Calculations on Ba2CdTeO6 (R-3) (+2.4% biaxial strain in the (0001) plane) with hybrid DFT (HSE06) yield a calculated smallest direct gap of 2.767 eV. Experimentally, unstrained Ba2CdTeO6 (I4/m) has a band gap of 3.3 eV (powder, diffuse reflectance).
Calculations on Cd2KFr3F9 (No. 164) with hybrid DFT (HSE06) yield a calculated band gap of 0.00 eV.
Calculations on Ca2ZnSeO6 (R3) (on the lattice of Ca2ZnWO6) with MACE-MPA-0 (machine-learned potential) yield an elastic constant C11 of 65.03 GPa, an elastic constant C12 of -19.83 GPa, an elastic constant C13 of -143.8 GPa, an elastic constant C33 of -202.7 GPa and an elastic constant C44 of 15.93 GPa.
Calculations on Al7Co5Sc6 (No. 193) with DFT (r2SCAN) yield an electrons per atom (filled shells, Sc 3d) of 1.9, a band centre from the Fermi level (filled shells, Sc 3d) of -1.69 eV, an electrons per atom (filled shells, Co 3d) of 7.9, a band centre from the Fermi level (filled shells, Co 3d) of -1.61 eV, an electrons per atom (filled shells, Al 3p) of 2.6 and a band centre from the Fermi level (filled shells, Al 3p) of -2.86 eV.
With MACE-MPA-0 (machine-learned potential), we obtain for Zr2SeS (No. 164) an elastic constant C44 of 124.8 GPa, a Poisson's ratio (Hill average) of 0.263, a longitudinal speed of sound in a polycrystal of 6.421 km/s, a transverse speed of sound in a polycrystal of 3.639 km/s and an elastic Debye temperature of 452.2 K.
Calculations on conduction-band electrons in scandium molybdate (No. 60) with r²SCAN + spin-orbit coupling yield a Seebeck coefficient at 600 K (doping 1e+18 per cm³) of -688 μV/K, a Seebeck coefficient at 600 K (doping 1e+19 per cm³) of -490 μV/K, a Seebeck coefficient at 600 K (doping 1e+20 per cm³) of -293 μV/K and a Seebeck coefficient at 600 K (doping 1e+21 per cm³) of -109 μV/K.
With DFT (r2SCAN), we obtain for CaAgScF6 (P42nm) a field gradient Vzz (Sc) of 1.51 ×10²¹ V/m², a field gradient's asymmetry (Sc) of 0.35, a quadrupole coupling size (Sc) of 8.02 MHz and a highest NQR line (Sc) of 1.70 MHz.
Calculations on BiPd3 (No. 59) with DFT (r2SCAN) yield a volume of 17.3 Å³/atom.
With DFT (r2SCAN), we obtain for Ba2Y2Sn2O (I4/mmm) a reflectance at 589 nm of 39.81 %, a refractive index at 589 nm of 3.102, an extinction coefficient at 589 nm of 1.946, a refractive index at 193 nm of 1.267 and an extinction coefficient at 193 nm of 1.933.
Calculations on a substitutional Dy impurity at the Zr site in Zr2N2Se (No. 194) with r²SCAN with HSE06 band edges (remark: 4f levels left out) yield a transition level above valence band (0/-1) of 0.01 eV and a transition level below conduction band (0/-1) of 1.14 eV.
With hybrid DFT (HSE06), we obtain for a substitutional C impurity at the As site in Ga8As7P (No. 216) (4a (0, 0, 0)) a transition level above valence band (0/-1) of 0.03 eV and a transition level below conduction band (0/-1) of 1.46 eV.
With r²SCAN + spin-orbit coupling, we obtain for holes in SnGa2MgO6 (No. 146) a highest power factor over relaxation time (300 K) of 25 ×10¹⁰ W/(m K² s), a highest power factor over relaxation time (600 K) of 40 ×10¹⁰ W/(m K² s) and a highest power factor over relaxation time (900 K) of 42 ×10¹⁰ W/(m K² s).
Calculations on CaBiS2Cl (C2/m) with DFT (r2SCAN) yield a lowest optical phonon at the zone centre (negative if imaginary) of 31.90 cm⁻¹, a mean electronic relative permittivity of 5.314 and a long-wavelength refractive index (mean over directions) of 2.305.
Calculations on Al2Ga2Ca2Ba (No. 166) with DFT (r2SCAN) yield a plasma frequency of 2.91 eV, a rms Fermi velocity of 4.32 ×10⁵ m/s, a resistivity times mean free path of 25.7 ×10⁻¹⁶ Ω m², a lowest plasma frequency of 2.26 eV, a highest plasma frequency of 3.18 eV and a resistivity times mean free path along best axis of 21.9 ×10⁻¹⁶ Ω m².
With hybrid DFT (HSE06), we obtain for iridium dioxide (No. 136) a lowest optical phonon at the zone centre (negative if imaginary) of 190.8 cm⁻¹.
With DFT (r2SCAN), we obtain for Ruddlesden-Popper barium orthostannate (No. 139) a band edge's slope at 300 K (valence edge at a fixed lattice) of 0.46 meV/K, a band edge's zero point shift (valence edge at a fixed lattice) of 259 meV and a band edge's shift at 300 K (valence edge at a fixed lattice) of 331 meV.
With r²SCAN+rVV10, we obtain for Hg3Ge23 (No. 223) an energy of formation of 0.04 eV/atom.
With PET-OMat-S (machine-learned potential), we obtain for WMnNiAl (F-43m) (+3% shear strain between [001] and [110]) a lowest optical phonon at the zone centre (negative if imaginary) of 169.9 cm⁻¹.
With r²SCAN+U, we obtain for V3KO7 (No. 12) an effective density of valence states at 300 K of 5.9e+20 per cm³, a distance to the next valence band of its spin of 0.00 eV and a distance to the valence top of the other spin of 2.04 eV.
Calculations on Cu5SnO10B2 (No. 14) with r²SCAN+U yield a mean Bader charge (Cu) of 1.24 e, a mean Bader charge (Sn) of 2.57 e, a mean Bader charge (B) of 2.41 e and a mean Bader charge (O) of -1.36 e.
With DFT (r2SCAN), we obtain for NbGe2 (P6222) a shear modulus of 116 GPa, a Young's modulus of 278 GPa, a Poisson ratio of 0.20, a density of 8.15 g/cm³, a hydrostatic bulk modulus of 153 GPa and a universal anisotropy index of 0.09. As measured, it has a density of 8.2 g/cm³ (CrSi2 type, x-ray density).
Calculations on Pd5GaAl2 (Cmmm) with DFT (r2SCAN) yield a bulk modulus of 173 GPa.
With r²SCAN with HSE06 band edges, we obtain for the interface between NbIr3 and InAlAs2(001) (remark: this method failed its lab check) an electron barrier of 0.64 eV and a hole barrier of 0.72 eV.
With DFT (LDA), we obtain for Ni3CoFe (No. 156) a density of states within about 0.4 eV of the Fermi level of 1.389 states/eV per atom, a spin polarisation near the Fermi level of -36.10 % and a largest spin moment on one atom of 2.150 μB.
With DFT (r2SCAN), we obtain for ZnIr2Sc2 (No. 15) a colour CIELAB (L*) of 76, a colour CIELAB (a*) of 1, a colour CIELAB (b*) of 0.00 and a colour CIELAB (C*) of 1.
Calculations on Ti2Ba3O7 (No. 42) with DFT (r2SCAN) yield a field gradient Vzz (Ti) of -2.78 ×10²¹ V/m², a field gradient's asymmetry (Ti) of 0.34, a quadrupole coupling size (Ti) of 16.6 MHz and a highest NQR line (Ti) of 3.52 MHz.
With r²SCAN with HSE06's shift, we obtain for amorphous 55ZnO·26SiO2·19SnO2 (remark: a learned potential made the glass) a refractive index at 633 nm of 1.848.
With r²SCAN and r²SCAN+rVV10, we obtain for cubic potassium antimonide a highest polar longitudinal frequency of 132 cm-1.
With PET-OMAD-S (machine-learned potential), we obtain for NbTaRb2O6 (No. 160) an elastic constant C11 of 221.3 GPa, an elastic constant C12 of 84.81 GPa, an elastic constant C13 of 49.56 GPa, an elastic constant C33 of 232.9 GPa and an elastic constant C44 of 28.79 GPa.
With DFT (r2SCAN), we obtain for MnP-type MoAs (Pnma) a field gradient Vzz (Mo) of -4.78 ×10²¹ V/m², a field gradient's asymmetry (Mo) of 0.61, a quadrupole coupling size (Mo) of 2.54 MHz, a highest NQR line (Mo) of 0.718 MHz, a field gradient Vzz (As) of -6.81 ×10²¹ V/m² and a field gradient's asymmetry (As) of 0.38.
With DFT (r2SCAN), we obtain for CaGe2F6 (No. 15) a gap slope with pressure of -238 meV/GPa, a calculated gap slope with log volume of 0.88 eV and a hydrostatic bulk modulus of 3.7 GPa.
Calculations on Pt5CoSi3 (No. 119) with DFT (PBEsol) yield a volume of 14.6 Å³/atom.